gold, neutral Auᵢ, 27-atom cell; PBE (remark: doubtful: the k-mesh, or the interpolation on it, may be too coarse); density of electronic states g(E) within roughly 0.4 eV on either side of the Fermi level: 0.302 states/eV per atom
tetragonal WO3 (P4/ncc); HSE06; calculated minimum direct band gap: 2.40 eV; vs measured: WO3 (P21/c): smallest direct gap = 3.5 eV (direct optical gap, photoelectrochemical)
ordered Mg₀.₅Zn₀.₅Se (No. 160), (11-20)-oriented surface, 8.2 Å film; PBEsol; mean nearest-neighbour distance: 2.432 Å; geometric slab thickness excluding atomic radii: 6.712 Å; smallest interatomic separation: 2.371 Å
ordered Si₀.₅Ge₀.₅S₂ (No. 49), 1 + 1 superlattice; PBE+D3(BJ); effective mass of electrons: 0.79 mₑ
niobium monophosphide (No. 109), -1% biaxial strain in the (001) plane; rSCAN; calculated electronic band gap: 0.00 eV; vs measured: unstrained NbP (non-centrosymmetric tetragonal, I41md): band gap = 0 eV (metallic, no gap)
IrThGe₂ (No. 71); r²SCAN; magnetic moment: 0.00 Bohr magnetons per atom
BiCsP₂S₆ (No. 4); r2SCAN+rVV10; magnetic moment: 0.00 Bohr magnetons per atom
wurtzite magnesium selenide (No. 186), at 6 GPa; MS2; average volume per atom: 23.7 A^3/atom
VTiF₆ (No. 225); r2SCAN+U (remark: the magnetic order is undecided); maximum on-site magnetic moment: 2.10 μ_B; saturation magnetisation μ_0M_s: 0.29 T; energy gain of the FM state over the most stable alternative spin configuration: 0.5 meV per magnetic atom
K2CaF4 (I4/mmm); PBEsol; effective mass of electrons: 0.57 mₑ
TiS (P63/mmc), (10-10) surface, 11.1 Å film; PBEsol; density of electronic states g(E) within roughly 0.2 eV on either side of the Fermi level: 0.830 states/eV per atom
CaRb₄Br₆ (No. 167); r2SCAN+rVV10; calculated minimum direct band gap: 4.91 eV
TbNdO₃ (No. 156), compare: mixture; LDA (remark: 4f levels left out); V0 (LDA): 13.92 A^3/atom; LDA formation energy: -3.742 eV atom⁻¹
B₂NP (No. 115), -0.5% biaxial strain in the (001) plane; PET-MAD-S 1.6+D3(BJ) (machine-learned potential); average volume per atom: 8.5 A^3/atom
SmRbSe₂ (No. 166); r²SCAN; deformation potential E_def of the valence band: 2.5 eV; second-best-axis μp at 300 K computed with AMSET: 23 cm2/V·s; AMSET electrical conductivity at 300 K for a hole concentration of 10¹⁹ cm⁻³: 53 S/cm
K2Mo5O15 (C2/m); r2SCAN+rVV10; bulk elastic modulus: 63 GPa